Computed values

the free ion's multiplets run on Bi₅Sm₃Zr (P6₃/mcm) finished: effective magnetic moment of the free f ion at 300 K = 1.6 Bohr magnetons
r2SCAN+D3(BJ)-ATM run on 3R-molybdenum(IV) sulfide, freestanding sheet, thickness of 4 layers finished: cleaving energy = 0.32 J m-2
HSE06 hybrid DFT run on Na₂O₃Sn₂ (R32) finished: net magnetization = 0.00 μB per atom
a learned potential, quasi-harmonic to first order, on a structure that the potential relaxed and DFT didn't run on B₆Fe₂Lu (Immm) finished: αc (300 K, MLIP) = 5.2 ×10⁻⁶ K⁻¹
DFT (PBEsol) run on TiMo (Cmmm) finished: λe-ph = 0.769, mean free path of electrons at 300 K = 3.716 nm
r2SCAN meta-GGA run on Sr4Cr5O9 (Cmmm) finished: volumetric mass density = 5.14 g/cm³, cohesive energy Ec = 5.24 eV atom⁻¹
r2SCAN meta-GGA run on AcInNi₄ (Cmmm) finished: calculated energy band gap = 0.00 eV
r2SCAN meta-GGA run on LiSbTe (F-43m), wavelength: 250, thickness: 10 finished: redness (a*) = 0.00, b* component in CIE L*a*b* color space = 1, CIE 1976 a,b chroma = 1, total solar absorptance of a smooth, flat surface = 4 %, visible light transmittance of a 10 nm thick film = 39 %, photon-energy span of the hyperbolic band = 0.00 eV
r2SCAN meta-GGA run on Ba₂O₆PdTi (Fm3̄m) finished: volumetric mass density = 6.80 g/cm³, signed distance to the hull of all other phases (positive above) = 41 meV atom⁻¹, cohesive energy Ec = 5.49 eV atom⁻¹
r2SCAN+rVV10 run on cobalt dichloride (Pnnm) finished: atomic volume = 19.4 Å3/atom; vs measured: CoCl2 (R-3m): volume = 21.09 Å³/atom (diffraction)
PET-OMat, anharmonic (SCPH), on a structure that the potential relaxed and DFT didn't run on NpSe₅U (P4₂mc), temperature: 300 finished: lowest static phonon frequency in the supercell at 300 K (SCPH, machine-learned potential) = 19 1/cm, static frequency of the softest cell-doubling mode at 300 K (SCPH, machine-learned potential) = 19 1/cm, degree of anharmonicity σ at 300 K from SCPH with a machine-learning potential = 0.25, vibrational contribution to the free energy at 300 K by SCPH with a machine-learned force field (MLFF) = -52.5 meV atom⁻¹, dynamical stabilization temperature (SCPH, machine-learned potential) = 0.0 K
DFT (PBEsol) run on C₃SeZr₄ (R3̄m) finished: atomic volume = 14.4 Å3/atom
r2SCAN+rVV10 run on Rb3NaI2 (P-3m1) finished: volumetric mass density = 2.65 g/cm³, cohesive energy Ec = 2.16 eV atom⁻¹
DFT-LDA run on HfPtSi (F4̄3m) finished: electron band mass = 1.06 m_0
r2SCAN meta-GGA run on GeLiNi (F4̄3m) finished: volumetric mass density = 5.38 g/cm³, cohesive energy Ec = 3.50 eV atom⁻¹, DOS at EF = 0.52 per eV per atom
DFT (PBEsol) run on AsGeNaRh₂ (Pnma) finished: volumetric mass density = 7.17 g/cm³, DOS at EF = 0.27 per eV per atom
r2SCAN meta-GGA run on GeNiU (Imm2) finished: volumetric mass density = 11.16 g/cm³, cohesive energy Ec = 5.18 eV atom⁻¹, DOS at EF = 0.476 per eV per atom
HSE06@PBE run on alpha-lead monoxide (P4/nmm), freestanding sheet, thickness of 2 layers finished: calculated smallest direct gap = 3.205 eV; vs measured: bulk PbO (P4/nmm): smallest direct gap = 2.84 eV (300 K, optical absorption)
r2SCAN meta-GGA run on Co₂CuSe₂ (I4/mmm) finished: volumetric mass density = 5.32 g/cm³, signed distance to the hull of all other phases (positive above) = 242 meV atom⁻¹, cohesive energy Ec = 3.69 eV atom⁻¹, DOS at EF = 0.38 per eV per atom
r2SCAN meta-GGA run on hcp Y (P63/mmc) finished: atomic volume = 33.4 Å3/atom; vs measured: volume = 33.79 Å³/atom (diffraction)
r2SCAN meta-GGA run on Co₂Mn₂Si₄Th₃ (I4mm) finished: site magnetic moment (max.) = 3.46 Bohr magnetons, μ_0M_s = 0.15 T, absolute spin polarisation at the Fermi level = 11 %, magnetic energy difference ΔE = E_other − EFM (lowest-energy other order) = -48 meV per magnetic atom
PBEsol, at 300 K with vibrations run on Al₄As₆Ga₃Si₃ (R3m) finished: vibrationally corrected PBEsol equilibrium volume at 300 K = 22.40 Å3/atom
DFT-LDA run on LiNbS3 (R-3), (11-20) surface, 9.2 Å film finished: calculated energy band gap = 0.77 eV
DD-r2SCANH with spin-orbit coupling run on InKSc₂Se₄ (P2/m) finished: calculated energy band gap = 1.17 eV
r2SCAN+U fit to orders, Monte Carlo run on CsFeO₂ (Cc), transition: Curie finished: Curie point from a fit to magnetic orderings = 862 K
r2SCAN meta-GGA run on B₄Mn₂Nb (Immm) finished: calculated energy band gap = 0.00 eV
r2SCAN+rVV10 run on IK₃O (Pm3̄m) finished: calculated energy band gap = 1.58 eV
DFT (PBEsol) run on HfTa2C3 (I4/mmm) finished: B0 = 312 GPa
HSE06 hybrid DFT run on alpha-lithium amide finished: calculated minimum direct band gap = 5.00 eV, volumetric mass density = 1.20 g/cm³, signed distance to the hull of all other phases (positive above) = -80 meV atom⁻¹; vs measured: density = 1.178 g/cm³ (290.65 K)
r2SCAN meta-GGA run on AuLuPtSc (F4̄3m) finished: total solar absorptance of a smooth, flat surface = 35 %, −ε′/ε″ (633 nm) = 0.88, reflectivity R(λ = 633 nm) = 58 %, luminous transmittance in daylight (10 nm film) = 57 %, difference in reflectivity between polarization directions at a wavelength of 633 nm = 0 points, ratio of the second-largest to the largest principal plasma energy = 1
r2SCAN+rVV10 run on SnTe (R3m) finished: ΔHf = -0.28 eV atom⁻¹; vs measured: SnTe (cubic, Fm-3m): formation enthalpy = -61.1 kJ/mol
DFT (PBEsol) run on B1 lead sulphide (remark: without LO-TO splitting) finished: ω_max(Γ) = 70 1/cm; vs measured: highest zone-centre phonon = 65 cm⁻¹ (at 300 K)